Computed values

Task: estimate the r2SCAN result for distrontium iridium tetroxide (Sr2IrO4) in I4/mmm, no. 139.
Answer: modulus of hydrostatic compression 147 GPa
When Sr2IrO4 (I41/acd) is measured, the bulk modulus is 162 GPa (20 K, synchrotron powder XRD in a diamond anvil cell with helium).

Q: What does r2SCAN give for the magnesium zirconium carbide MgZr2C in P63/mmc, no. 194?
A: The modulus of hydrostatic compression is 90.5 GPa.

Q: What does r2SCAN give for BaSr2(BO3)2 in C2/m, no. 12?
A: The modulus of hydrostatic compression is 40.2 GPa.

Q: What does r2SCAN give for La6O8Se in R-3?
A: The modulus of hydrostatic compression is 53.4 GPa.

Task: estimate the r2SCAN+U result for perovskite samarium nickel oxide in Pnma, no. 62 (remark: 4f moments left out).
Answer: modulus of hydrostatic compression 172 GPa
Measurements on it find a bulk modulus of 167 GPa (powder, synchrotron XRD in a diamond anvil cell).

Task: estimate the r2SCAN result for CaSn(CO3)2 in R-3, no. 148.
Answer: modulus of hydrostatic compression 72.6 GPa

Task: estimate the r2SCAN result for kukharenkoite-(La) (Ba2La(CO3)3F).
Answer: modulus of hydrostatic compression 69.8 GPa

Task: estimate the r2SCAN result for Rb3LaAc2O6 in C2/m.
Answer: modulus of hydrostatic compression 62.7 GPa

Task: estimate the r2SCAN result for the Pd-Cu compound Pd8Cu in I4/mmm, no. 139.
Answer: modulus of hydrostatic compression 180 GPa

Task: estimate the r2SCAN+U result for W18O49 in P2/m.
Answer: modulus of hydrostatic compression 190 GPa

Task: estimate the r2SCAN result for anhydrous sodium thiosulfate (Na2S2O3) in P21/c, no. 14.
Answer: modulus of hydrostatic compression 29.7 GPa

Q: What does r2SCAN give for K2Cd(N3)4 in C2/m?
A: The modulus of hydrostatic compression is 17.5 GPa.